Na
Electron affinity: 53 kJ/mol

La
Electron affinity: 54 kJ/mol

Al
Electron affinity: 42 kJ/mol

I
Electron affinity: 295 kJ/mol